Calculated properties

At the r2SCAN+rVV10 level, ZrGe2N4 in P-3m1 shows a total magnetic moment per atom of 0.00 μB per atom. At the r2SCAN+U+rVV10 level, Rb3Mo2Br9 in R3m shows a mean atomic volume of 31.9 A^3/atom. Experimentally, Rb3Mo2Br9 (P63/mmc) has a volume of 31.38 Å³/atom (diffraction).